{"compound": "Ni3Sb2Te2", "space_group": "Cm", "method": "r²SCAN", "remark": "metallic, and in good metals electrons carry most of the heat", "electronic thermal conductivity from the Wiedemann–Franz law at room temperature [W/m-K]": 34, "Pugh's ratio B/G": 1.94, "longitudinal sound velocity [km/s]": 4.16, "transverse elastic wave velocity v_t [km/s]": 2.30, "Debye-averaged speed of sound [km/s]": 2.57, "Debye characteristic temperature [K]": 282, "theoretical minimum κ_L [W/m-K]": 0.67}
{"compound": "Fe3Si", "space_group": "Fm-3m", "method": "r²SCAN", "remark": "metallic, and in good metals electrons carry most of the heat", "electronic contribution to the thermal conductivity (WF law, PBEsol, 300 K) [W/m-K]": 28, "Pugh's ratio B/G": 3.53, "longitudinal sound velocity [km/s]": 5.73, "transverse elastic wave velocity v_t [km/s]": 2.60, "Debye-averaged speed of sound [km/s]": 2.93, "Debye characteristic temperature [K]": 391, "theoretical minimum κ_L [W/m-K]": 1.2, "experiment": "Debye temperature = 501 K (from elastic constants at 0 K)"}